SrCuSeF in P4/nmm, +1% uniaxial strain along [110]; DFT (PBEsol); cell volume per atom: 18 Å^3/atom; vs measured: unstrained SrCuSeF (P4/nmm): volume = 18.25 Å³/atom (diffraction)